Calculated properties

Formula  Symmetry  Case  Functional  Computed band gap [eV]  lab value
CoUC₂  Amm2  -  r²SCAN  0.00  -
CH₃NH₃SnI₃  R3m  -  r2SCAN+rVV10  0.58  -
SrZnOTe  R3m  -  r²SCAN  2.47  -
cubic diamond (C)  -  at 4 GPa  GW (G0W0 from LDA)  5.65  C (diamond, Fd-3m) at ambient pressure: band gap = 5.5 eV
Na2UO4  Cmmm  -  HSE06  4.01  -
Co₂CaGe₂  I4/mmm  -  SCAN  0.00  -
FeScC₂  P4/nmm  -  PBEsol  0.00  -
LiBC  P63/mmc  -  HSE06@PBE  1.63  -